Boltzmann equation in PET-MAD, on a structure that the potential relaxed and DFT didn't gives CsRbGeSe3 (C2/m) (temperature: 300) a coherence fraction κ_C/κ_L at room temperature (MLIP, BTE) of 29 %, a τ_4ph⁻¹/τ_tot⁻¹ for heat-carrying phonons at room temperature (machine-learned potential, Boltzmann equation) of 19 % and a phonon mean-free-path at a normalised accumulated thermal conductivity of 0.5 at room temperature (Peierls–Boltzmann equation, ML interatomic potential) of 5.7 nm. r2SCAN predicts that CaB2O4 (P63) has a magnetization M of 0.0 Bohr magnetons per atom. r2SCAN predicts that monoclinic RbTaO3 (C2/m) has a theoretical E_g (direct) of 4.20 eV. PBEsol predicts that CsK3H4 (Pm-3m) has a V/N of 25 A^3/atom. rev-vdW-DF2 gives K2PtTe2 (Immm) a density of 5.48 g/cm3 and an energy above the convex hull of competing phases of -43 meV/atom. PBEsol gives NbWMo2 (Fm-3m) a N(E) within ~0.2 eV of E_F of 0.477 states/eV per atom, a mean Fermi velocity ⟨v_F⟩ of 7.301 10⁵ m/s, a Hill shear modulus of 120.3 GPa, an E_Hill of 314.0 GPa, a single-crystal elastic constant C11 of 480.2 GPa and a single-crystal elastic constant C12 of 162.0 GPa. LDA gives a 2D form of InSb3Te6 (Cm) (2 layers thick) a cleaving energy of 0.4 J m-2. r²SCAN+U+rVV10 predicts that VO(OH)2 (Imm2) has a density of 3.36 g/cm3 and an energy above the convex hull of competing phases of -6 meV/atom. As measured, VO(OH)2 (duttonite, C2/c) has a density of 3.24 g/cm³ (calculated from X-ray cell). AM05 gives NaCl-type CaSe ((001) in-plane biaxial strain of -2%) (remark: doubtful) an electron effective mass of 0.36 m_0. PBEsol+DMFT at 600 K with a fixed double counting, paramagnetic predicts that FeNiP (I-4m2) (double counting: fixed, kelvin: 600) has a charge gap of the paramagnetic DMFT solution of 0.0 eV, a m*/m_band (DMFT) of 1.6, a Sommerfeld coefficient γ per formula unit from DMFT of 8.8 mJ/(mol K²), a maximum persistent local magnetic moment along one axis in the paramagnetic state (DMFT) of 0.5 Bohr magnetons and a maximum DMFT instantaneous local moment √⟨m_z²⟩ of 1.82 Bohr magnetons. PBEsol gives K2AgP (Cmcm) a Hill shear modulus of 12.78 GPa, an E_Hill of 32.80 GPa, a Poisson's ratio ν_H in the Hill approximation of 0.283, a polycrystalline P-wave velocity of 3.583 km/s and an aggregate shear-wave velocity V_S of 1.971 km/s. PET-OMat-S (machine-learned potential) predicts that Na2HgO2 (I4/mmm) (-1.5% biaxial strain in the (001) plane) has a V/N of 16 A^3/atom. As measured, unstrained Na2HgO2 (I4/mmm) has a volume of 15.58 Å³/atom (diffraction). r2SCAN gives β-LiAg (Pm-3m) ((110) in-plane biaxial strain of +1%) a V/N of 16 A^3/atom. As measured, unstrained LiAg (Pm-3m) has a volume of 15.90 Å³/atom (diffraction). HSE06 predicts that TlAgTe (Pnma) has a theoretical E_g (direct) of 1.11 eV and an energy above the convex hull of competing phases of -30 meV/atom. DD-RSH-CAM with spin-orbit coupling gives pseudocubic CdIn2Se4 a theoretical DD-RSH-CAM minimum direct gap minus fundamental gap of 0.00 eV. r2SCAN predicts that Ti3CO (Imm2) has a density of 4.88 g/cm3, an atomization energy per atom of 6.50 eV atom⁻¹ and a DOS at the Fermi level of 0.457 per eV per atom. r2SCAN gives Cu4SiS4 (Pa-3) a magnetization M of 0.0 Bohr magnetons per atom. r2SCAN predicts that Hf7Ge3O20 (C2) has a r2SCAN-calculated ε_inf of 4.48. r²SCAN+rVV10 gives LiGaI4 (Pc) a formation energy per atom of -0.8 eV atom⁻¹. vdW-DF3-opt2 predicts that RhTeCl (C2/m) has a density of 6.43 g/cm3 and an energy above the convex hull of competing phases of -15 meV/atom. PBE predicts that Ba3Fe8Ge2As6 (Amm2) has a magnetization M of 0.0 Bohr magnetons per atom. PET-OMAD-S (machine-learned potential) predicts that SrHfSb2S2 (P4mm) has a lowest zone-centre optic mode frequency (negative when imaginary) of -91.58 1/cm. PBEsol gives zinc-blende BeS (F-43m) (-3% uniaxial deformation along [111]) a polycrystalline P-wave velocity of 8.903 km/s, an aggregate shear-wave velocity V_S of 5.247 km/s and an elastic-constant Debye temperature T_D of 720.4 K. r2SCAN gives BaRu3C (Pm-3m) a density of 9.71 g/cm3, an atomization energy per atom of 5.09 eV atom⁻¹ and a DOS at the Fermi level of 0.98 per eV per atom. PBEsol gives half-Heusler ScPdSb (F-43m) a lowest zone-centre optic mode frequency (negative when imaginary) of 175.1 1/cm, an average lattice thermal conductivity at room temperature of 14.19 W m-1 K-1 and an average κ_L at room temperature (isotopically pure) of 14.58 W m-1 K-1. r²SCAN+U+rVV10 gives zinc-blende CoO (F-43m) a density of 5.30 g/cm3 and an energy above the convex hull of competing phases of 28 meV/atom. Measurements on CoO (Fm-3m) find a density of 6.46 g/cm³. PBEsol gives WTaN2 (P3m1) a formation energy per atom of -0.5 eV atom⁻¹. r2SCAN predicts that Ca3EuH8 (Cmmm) (remark: the magnetic order is undecided) has a magnetization M of 0.6 Bohr magnetons per atom. PBEsol+SOC gives A15 Ti3Hg (Pm-3n) a N(E) within ~0.2 eV of E_F of 0.829 states/eV per atom. G₀W₀@r²SCAN gives KAlSe2 (I4/mcm) a lowest direct E_g^QP (G0W0 from r2SCAN) of 4.82 eV and a difference between the direct and fundamental band gaps (G0W0 from r2SCAN) of 0.03 eV. LDA gives Co3OsAl4 (Im-3m) a N(E) within ~0.4 eV of E_F of 0.436 states/eV per atom, a Hill shear modulus of 137.6 GPa, an E_Hill of 341.9 GPa, a highest Γ-point phonon frequency of the simulation cell of 438.5 1/cm, an enthalpy of mixing ΔH_mix from the Pm-3m end members OsAl and CoAl of 6.035 meV/atom and a Poisson's ratio ν_H in the Hill approximation of 0.242. PBEsol predicts that RuNbN2 (P-3m1) has a formation energy per atom of -0.2 eV atom⁻¹.